Simulation summary

Calculations on hexagonal barium indium phosphide BaIn2P2 in No. 194 with HSE06 yield a calculated E_gap of 0.74 eV.
Calculations on triclinic C12H9ClN2O in No. 2 with HSE06 yield a calculated E_gap of 3.55 eV.
Calculations on monoclinic TeSe3O8 in No. 6 (uniaxial strain ε = -1% along [010]) with vdW-DF3-opt2 yield a calculated E_gap of 3.45 eV.
With DSH, we obtain for monoclinic ordered ZnS0.6Te0.4 in No. 5 (uniaxial [010] strain of +3%, laterally clamped) a calculated E_gap of 2.70 eV.
Calculations on the trigonal tantalum tungsten molybdenum carbide TaWMo2C4 (11-20) surface in No. 156 (5.8 Å slab) with PBEsol yield a calculated E_gap of 0.00 eV.
Calculations on cubic sodium platinum fluoride Na2PtF6 in No. 225 with vdW-DF2 yield a calculated E_gap of 2.19 eV.
With HSE06, we obtain for La2MgSnO6 in P21/c a calculated E_gap of 5.77 eV.
Calculations on orthorhombic potassium copper oxide KCuO in No. 63 with HSE12s yield a calculated E_gap of 2.75 eV.
Calculations on delafossite AgGaO2 in No. 166 with HSE06 yield a calculated E_gap of 2.03 eV. When it is measured, the band gap is 2.5 eV (3-layer polytype, powder, diffuse reflectance).
With LDA, we obtain for CsKCd2OSe2 in Cm a calculated E_gap of 1.40 eV.
Calculations on cubic ordered Hg0.125Cd0.875Te in No. 216 with DD-r2SCANH with spin-orbit coupling yield a calculated E_gap of 1.20 eV.
With HSE06, we obtain for RbFeF4 in P4/mbm a calculated E_gap of 4.93 eV.
With evGW0, we obtain for orthorhombic rubidium antimonide RbSb in No. 19 (after r2SCAN+rVV10 structural relaxation) a calculated E_gap of 1.56 eV. When it is measured, the band gap is 0.88 eV.
Calculations on CeHCl2 in P63/mmc with HSE06 yield a calculated E_gap of 4.27 eV.
With DD-r2SCANH, we obtain for Ni2GeO4 in Fd-3m (at 2.5 GPa) a calculated E_gap of 3.86 eV.
Calculations on orthorhombic potassium lithium barium hydride KLiBaH4 in No. 63 with HSE06 yield a calculated E_gap of 3.91 eV.